Computed values

Measurements on GeSe (Pnma) find a smallest direct gap of 1.52 eV (nanostructure, 4 layers, diffuse reflectance). According to rev-vdW-DF2, a two-dimensional structure of rhombohedral germanium monoselenide [R3m, no. 160] (3 layers) (remark: doubtful: the gap is so narrow that the bands may be crossed or inverted) has a computed lowest direct bandgap of 0.295 eV. Experiment gives InP (F-43m) at ambient pressure a band gap of 1.35 eV (300 K). At the GW (G₀W₀@LDA) level, InP (indium(III) phosphide) (at 1.5 GPa) shows a computed lowest direct bandgap of 1.368 eV.